Calculated properties

## Bi₂Ti₂SrO (P4/mmm)
PBEsol+DMFT at 600 K with a fixed double counting, paramagnetic results
DMFT bandgap Eg in the PM phase: 0.0 eV
effective mass enhancement from dynamical mean-field theory: 1.4
DMFT Sommerfeld coefficient Cel/T per formula unit: 12.6 mJ/(mol K²)
maximum DMFT instantaneous local moment √⟨m_z²⟩: 1.56 μB
max. long-lived local moment mz (DMFT, PM phase): 0.3 μB

## Al₃NiCo₃Fe (R3̄m), double counting: fixed, kelvin: 600
PBEsol+DMFT at 600 K with a fixed double counting, paramagnetic results
DMFT bandgap Eg in the PM phase: 0.0 eV
max. long-lived local moment mz (DMFT, PM phase): 2.4 μB
maximum DMFT instantaneous local moment √⟨m_z²⟩: 2.65 μB

## CoTi2Se4 (C2/m), double counting: fixed, kelvin: 600
PBEsol+DMFT at 600 K with a fixed double counting, paramagnetic results
DMFT bandgap Eg in the PM phase: 0.0 eV
max. long-lived local moment mz (DMFT, PM phase): 1.6 μB
maximum DMFT instantaneous local moment √⟨m_z²⟩: 1.82 μB

## FeLaBr (P3̄m1), j: 0.5, double counting: following, kelvin: 600
PBEsol+DMFT at 600 K with J = 0.5 eV, paramagnetic results
DMFT bandgap Eg in the PM phase: 0.0 eV
effective mass enhancement from dynamical mean-field theory: 1.6
DMFT Sommerfeld coefficient Cel/T per formula unit: 12.4 mJ/(mol K²)
max. long-lived local moment mz (DMFT, PM phase): 0.5 μB
maximum DMFT instantaneous local moment √⟨m_z²⟩: 1.75 μB

## inverse Heusler AlMnTi₂, double counting: fixed, kelvin: 600
PBEsol+DMFT at 600 K with a fixed double counting, paramagnetic results
DMFT bandgap Eg in the PM phase: 0.0 eV
max. long-lived local moment mz (DMFT, PM phase): 1.1 μB
maximum DMFT instantaneous local moment √⟨m_z²⟩: 2.49 μB

## La2Co2I (P63/mmc), double counting: fixed, kelvin: 600
PBEsol+DMFT at 600 K with a fixed double counting, paramagnetic results
DMFT bandgap Eg in the PM phase: 0.0 eV
effective mass enhancement from dynamical mean-field theory: 1.3
DMFT Sommerfeld coefficient Cel/T per formula unit: 13.7 mJ/(mol K²)
max. long-lived local moment mz (DMFT, PM phase): 0.4 μB
maximum DMFT instantaneous local moment √⟨m_z²⟩: 1.50 μB

## Fe₂AsSe₃ (Pm), double counting: fixed, kelvin: 600
PBEsol+DMFT at 600 K with a fixed double counting, paramagnetic results
DMFT bandgap Eg in the PM phase: 0.0 eV
effective mass enhancement from dynamical mean-field theory: 2.0
DMFT Sommerfeld coefficient Cel/T per formula unit: 18.8 mJ/(mol K²)
max. long-lived local moment mz (DMFT, PM phase): 0.8 μB
maximum DMFT instantaneous local moment √⟨m_z²⟩: 1.78 μB

## Ac2CuO4 (I4/mmm), double counting: fixed, kelvin: 600
PBEsol+DMFT at 600 K with a fixed double counting, paramagnetic results
DMFT bandgap Eg in the PM phase: 0.0 eV
effective mass enhancement from dynamical mean-field theory: 1.6
DMFT Sommerfeld coefficient Cel/T per formula unit: 3.2 mJ/(mol K²)
max. long-lived local moment mz (DMFT, PM phase): 0.2 μB
maximum DMFT instantaneous local moment √⟨m_z²⟩: 0.75 μB

## CdMn2O4 (I41/amd), double counting: following, kelvin: 600
PBEsol+DMFT at 600 K, paramagnetic results
DMFT bandgap Eg in the PM phase: 1.9 eV
max. long-lived local moment mz (DMFT, PM phase): 3.9 μB
maximum DMFT instantaneous local moment √⟨m_z²⟩: 3.99 μB

## thiospinel Co₂NiS₄
PBEsol+DMFT at 600 K with a fixed double counting, paramagnetic results
DMFT bandgap Eg in the PM phase: 0.0 eV
effective mass enhancement from dynamical mean-field theory: 1.3
DMFT Sommerfeld coefficient Cel/T per formula unit: 10.1 mJ/(mol K²)
maximum DMFT instantaneous local moment √⟨m_z²⟩: 1.35 μB
max. long-lived local moment mz (DMFT, PM phase): 0.1 μB
lab value: band gap = 0 eV (spinel, metallic, no gap)

## VNbSe₄ (P6̄m2), j: 0.3, double counting: fixed, kelvin: 600
PBEsol+DMFT at 600 K with J = 0.3 eV and a fixed double counting, paramagnetic results
DMFT bandgap Eg in the PM phase: 0.0 eV
effective mass enhancement from dynamical mean-field theory: 1.3
DMFT Sommerfeld coefficient Cel/T per formula unit: 22.0 mJ/(mol K²)
max. long-lived local moment mz (DMFT, PM phase): 0.4 μB
maximum DMFT instantaneous local moment √⟨m_z²⟩: 1.70 μB

## RbNiWCl6 (Pmma), double counting: following, kelvin: 600
PBEsol+DMFT at 600 K, paramagnetic results
DMFT bandgap Eg in the PM phase: 0.0 eV
effective mass enhancement from dynamical mean-field theory: 1.0
DMFT Sommerfeld coefficient Cel/T per formula unit: 3.5 mJ/(mol K²)
max. long-lived local moment mz (DMFT, PM phase): 1.9 μB
maximum DMFT instantaneous local moment √⟨m_z²⟩: 1.91 μB

## ZnMnNaGe₂ (P4/nmm), double counting: fixed, kelvin: 600
PBEsol+DMFT at 600 K with a fixed double counting, paramagnetic results
DMFT bandgap Eg in the PM phase: 0.0 eV
max. long-lived local moment mz (DMFT, PM phase): 3.5 μB
maximum DMFT instantaneous local moment √⟨m_z²⟩: 3.64 μB

## VCrO₃ (R3̄), double counting: following, kelvin: 600
PBEsol+DMFT at 600 K, paramagnetic results
DMFT bandgap Eg in the PM phase: 0.7 eV
max. long-lived local moment mz (DMFT, PM phase): 2.9 μB

## HgFe₄Sb₁₂ (Im3̄), double counting: fixed, kelvin: 600
PBEsol+DMFT at 600 K with a fixed double counting, paramagnetic results
DMFT bandgap Eg in the PM phase: 0.0 eV
effective mass enhancement from dynamical mean-field theory: 2.0
DMFT Sommerfeld coefficient Cel/T per formula unit: 163.7 mJ/(mol K²)
max. long-lived local moment mz (DMFT, PM phase): 1.1 μB
maximum DMFT instantaneous local moment √⟨m_z²⟩: 1.90 μB

## Heusler TiFe₂Sb, double counting: fixed, kelvin: 600
PBEsol+DMFT at 600 K with a fixed double counting, paramagnetic results
DMFT bandgap Eg in the PM phase: 0.0 eV
effective mass enhancement from dynamical mean-field theory: 2.6
DMFT Sommerfeld coefficient Cel/T per formula unit: 55.0 mJ/(mol K²)
max. long-lived local moment mz (DMFT, PM phase): 0.8 μB
maximum DMFT instantaneous local moment √⟨m_z²⟩: 1.81 μB

## WCoN₂ (P6₃/mmc), double counting: fixed, kelvin: 600
PBEsol+DMFT at 600 K with a fixed double counting, paramagnetic results
DMFT bandgap Eg in the PM phase: 0.0 eV
max. long-lived local moment mz (DMFT, PM phase): 1.9 μB
maximum DMFT instantaneous local moment √⟨m_z²⟩: 2.16 μB

## antiperovskite InMn₃N (Pm3̄m), double counting: fixed, kelvin: 600
PBEsol+DMFT at 600 K with a fixed double counting, paramagnetic results
DMFT bandgap Eg in the PM phase: 0.0 eV
max. long-lived local moment mz (DMFT, PM phase): 3.2 μB
maximum DMFT instantaneous local moment √⟨m_z²⟩: 3.43 μB

## Ni₂LaCaSb₂ (P6₃/mmc)
PBEsol+DMFT at 600 K with a fixed double counting, paramagnetic results
DMFT bandgap Eg in the PM phase: 0.0 eV
effective mass enhancement from dynamical mean-field theory: 1.3
DMFT Sommerfeld coefficient Cel/T per formula unit: 8.3 mJ/(mol K²)
maximum DMFT instantaneous local moment √⟨m_z²⟩: 0.94 μB
max. long-lived local moment mz (DMFT, PM phase): 0.1 μB

## Co₄RbO₈ (I4/m), u: 8.2, double counting: following, kelvin: 600
PBEsol+DMFT at 600 K with U = 8.2 eV, paramagnetic results
DMFT bandgap Eg in the PM phase: 0.0 eV
effective mass enhancement from dynamical mean-field theory: 1.8
DMFT Sommerfeld coefficient Cel/T per formula unit: 96.8 mJ/(mol K²)
max. long-lived local moment mz (DMFT, PM phase): 0.5 μB
maximum DMFT instantaneous local moment √⟨m_z²⟩: 1.46 μB

## distorted infinite-layer FeCaO₂, u: 5.5, double counting: following, kelvin: 600
PBEsol+DMFT at 600 K with U = 5.5 eV, paramagnetic results
DMFT bandgap Eg in the PM phase: 1.5 eV
max. long-lived local moment mz (DMFT, PM phase): 3.8 μB
maximum DMFT instantaneous local moment √⟨m_z²⟩: 3.82 μB

## NiCoGe (P6₃/mmc), double counting: fixed, kelvin: 600
PBEsol+DMFT at 600 K with a fixed double counting, paramagnetic results
DMFT bandgap Eg in the PM phase: 0.0 eV
effective mass enhancement from dynamical mean-field theory: 1.8
DMFT Sommerfeld coefficient Cel/T per formula unit: 12.6 mJ/(mol K²)
max. long-lived local moment mz (DMFT, PM phase): 0.5 μB
maximum DMFT instantaneous local moment √⟨m_z²⟩: 1.48 μB

## Co₂SrH₆ (P4/mmm), double counting: fixed, kelvin: 600
PBEsol+DMFT at 600 K with a fixed double counting, paramagnetic results
DMFT bandgap Eg in the PM phase: 0.0 eV
effective mass enhancement from dynamical mean-field theory: 2.4
DMFT Sommerfeld coefficient Cel/T per formula unit: 14.8 mJ/(mol K²)
max. long-lived local moment mz (DMFT, PM phase): 0.5 μB
maximum DMFT instantaneous local moment √⟨m_z²⟩: 1.34 μB

## Co₃Fe₂Mn (P3̄m1), double counting: fixed, kelvin: 1200
PBEsol+DMFT at 1200 K with a fixed double counting, paramagnetic results
DMFT bandgap Eg in the PM phase: 0.0 eV
max. long-lived local moment mz (DMFT, PM phase): 3.2 μB
maximum DMFT instantaneous local moment √⟨m_z²⟩: 3.40 μB

## Bi₂Mn₂CaBa₂O₂ (I4/mmm), u: 4.0, double counting: following, kelvin: 600
PBEsol+DMFT at 600 K with U = 4 eV, paramagnetic results
DMFT bandgap Eg in the PM phase: 0.7 eV
max. long-lived local moment mz (DMFT, PM phase): 4.6 μB
maximum DMFT instantaneous local moment √⟨m_z²⟩: 4.68 μB

## Fe₂O₃ (C2/m), double counting: following, kelvin: 600
PBEsol+DMFT at 600 K, paramagnetic results
DMFT bandgap Eg in the PM phase: 3.9 eV
max. long-lived local moment mz (DMFT, PM phase): 4.7 μB
maximum DMFT instantaneous local moment √⟨m_z²⟩: 4.75 μB
lab value: Fe2O3 (α, corundum type, R-3c): band gap = 2.1 eV

## Mn6Be7 (R-3m), double counting: fixed, kelvin: 600
PBEsol+DMFT at 600 K with a fixed double counting, paramagnetic results
DMFT bandgap Eg in the PM phase: 0.0 eV
effective mass enhancement from dynamical mean-field theory: 3.3
DMFT Sommerfeld coefficient Cel/T per formula unit: 77.1 mJ/(mol K²)
DMFT local moment m_loc on long timescales: 1.7 μB
DMFT local moment μ_loc (instantaneous): 2.64 μB

## B2 NiMn (Pm3̄m), double counting: fixed, kelvin: 1200
PBEsol+DMFT at 1200 K with a fixed double counting, paramagnetic results
DMFT bandgap Eg in the PM phase: 0.0 eV
max. long-lived local moment mz (DMFT, PM phase): 3.6 μB
maximum DMFT instantaneous local moment √⟨m_z²⟩: 3.73 μB
lab value: NiMn (L1_0, P4/mmm): band gap = 0 eV (a metal, no gap)

## TaRuNa₂O₆ (P2₁/c), j: 0.88, double counting: following, kelvin: 600
PBEsol+DMFT at 600 K with J = 0.88 eV, paramagnetic results
DMFT bandgap Eg in the PM phase: 0.8 eV
max. long-lived local moment mz (DMFT, PM phase): 2.4 μB
maximum DMFT instantaneous local moment √⟨m_z²⟩: 2.70 μB

## V₂LaBaO₆ (P4/mmm), double counting: following, kelvin: 600
PBEsol+DMFT at 600 K, paramagnetic results
DMFT bandgap Eg in the PM phase: 0.0 eV
effective mass enhancement from dynamical mean-field theory: 2.5
DMFT Sommerfeld coefficient Cel/T per formula unit: 34.2 mJ/(mol K²)
max. long-lived local moment mz (DMFT, PM phase): 1.0 μB
maximum DMFT instantaneous local moment √⟨m_z²⟩: 1.77 μB

## Ni3Bi2S2 (I213), double counting: fixed, kelvin: 600
PBEsol+DMFT at 600 K with a fixed double counting, paramagnetic results
DMFT bandgap Eg in the PM phase: 0.0 eV
effective mass enhancement from dynamical mean-field theory: 1.1
DMFT Sommerfeld coefficient Cel/T per formula unit: 5.0 mJ/(mol K²)
max. long-lived local moment mz (DMFT, PM phase): 0.0 μB
maximum DMFT instantaneous local moment √⟨m_z²⟩: 0.99 μB
lab value: Ni3Bi2S2 (C2/m): band gap = 0 eV (a metal, no gap)

## CrAl₃O₆ (R3), double counting: following, kelvin: 1200
PBEsol+DMFT at 1200 K, paramagnetic results
DMFT bandgap Eg in the PM phase: 3.9 eV
max. long-lived local moment mz (DMFT, PM phase): 2.9 μB
maximum DMFT instantaneous local moment √⟨m_z²⟩: 3.08 μB